First-principles data

[PBEsol] NaTiS2 (sodium titanium disulfide) (R-3m, #166): Debye temperature from elastic wave velocities = 461.8 K
[PBEsol] B1 zinc monoxide, 6 GPa: V/N = 9.5 Å³/atom; vs observed: ZnO (P63mc) at ambient pressure: volume 11.90 Å³/atom (298 K, diffraction)